Computed values

θ-Al2O3; Boltzmann equation in the hybrid HSE06; relative coherence contribution to the lattice thermal conductivity at 300 K (HSE06): 1.22 %; ratio of κL along the most conductive direction to that along the least conductive at 300 K (Boltzmann transport, HSE06): 1.78; min. principal κL (300 K, BTE, HSE06): 27.44 W/m-K; HSE06 average phonon linewidth-to-frequency ratio at 300 K: 0.7 %; direction-averaged lattice thermal conductivity κ_lat at 300 K from the HSE06 phonon BTE: 36.92 W/m-K; vs experiment: Al2O3 (R-3c): thermal conductivity = 30 W/(m K) (300 K)